SnPt₂La₅ (space group I4/mcm, #140) by r2SCAN meta-GGA => states at the Fermi level per eV per atom of its element (La 5d) 0.90, states at the Fermi level per eV per atom of its element (La 4f) 0.10, states at the Fermi level per eV per atom of its element (Pt 5d) 0.13, states at the Fermi level per eV per atom of its element (Sn 5s) 0.030, states at the Fermi level per eV per atom of its element (Sn 5p) 0.28
FeAcO₃ (space group Imma, #74) by r2SCAN+U => hole mass (along a) 0.63 m_e, hole mass (along c) 0.94 m_e, hole mass (along b) 2.1 m_e
trigonal Ga₂FeS₄ by rVV10 => lattice constant a 3.624 Å, lattice constant c 11.90 Å, density 3.969 g/cm³, mean distance to the nearest neighbour 2.303 Å [measured: a = 3.654, c = 12.056 Å (diffraction)]
CuCaO₂ (space group P4/mmm, #123), biaxially strained by -0.8% in the (110) plane by DFT (PBEsol) => density of states within about 0.2 eV of the Fermi level 0.175 states/eV per atom, mean Fermi velocity 6.710 10⁵ m/s, Drude plasma energy (mean over directions) 4.389 eV, resistivity times mean free path, ρλ (mean over directions) 18.02 10⁻¹⁶ Ω m², energy relative to the unstrained cell 1.264 meV/atom, mean in-plane stress, positive in tension -2.257 GPa